Computed values

In3Ga3As4Bi2 (P3m1) by DFT-PBEsol → elastic modulus C33 90.31 GPa, elastic modulus C44 18.83 GPa, ν_VRH 0.312, longitudinal sound speed in the polycrystalline material 3.579 km s⁻¹, polycrystalline shear wave velocity 1.871 km s⁻¹, Debye characteristic temperature from elastic data 204.4 K
AgIn2Sn (P4mm) by DFT-PBEsol → elastic modulus C33 68.00 GPa, elastic modulus C44 13.87 GPa, ν_VRH 0.404, longitudinal sound speed in the polycrystalline material 2.927 km s⁻¹, polycrystalline shear wave velocity 1.173 km s⁻¹, Debye characteristic temperature from elastic data 138.9 K
Co2SiO4 (Pnma) by r2SCAN0 → elastic modulus C33 326 GPa, elastic modulus C44 58.9 GPa, elastic modulus C66 52.0 GPa
AlB2-type TiB2 by vdW-DF2 → elastic modulus C33 401 GPa, elastic modulus C44 225 GPa, elastic modulus C66 266 GPa; vs expt.: C33 = 440 GPa (single crystal), C44 = 260 GPa (single crystal, dynamic resonance), C66 = 299 GPa (single crystal, 300 K, rectangular parallelepiped resonance)
zircon ErVO4 by HSE06+D3 → elastic modulus C33 350 GPa, elastic modulus C44 52.9 GPa, elastic modulus C66 20.3 GPa; vs expt.: C33 = 313 GPa (Brillouin scattering), C44 = 50.1 GPa (Brillouin scattering), C66 = 17.7 GPa (Brillouin scattering)
CaCo2Ga2 (I4/mmm) by DFT-PBEsol → elastic modulus C33 126.6 GPa, elastic modulus C44 36.26 GPa, ν_VRH 0.323, longitudinal sound speed in the polycrystalline material 4.796 km s⁻¹, polycrystalline shear wave velocity 2.454 km s⁻¹, Debye characteristic temperature from elastic data 324.3 K
Sc4RuPd2Zn (R-3m) by DFT-PBEsol → elastic modulus C33 188.5 GPa, elastic modulus C44 48.90 GPa, ν_VRH 0.318, longitudinal sound speed in the polycrystalline material 5.203 km s⁻¹, polycrystalline shear wave velocity 2.688 km s⁻¹, Debye characteristic temperature from elastic data 347.3 K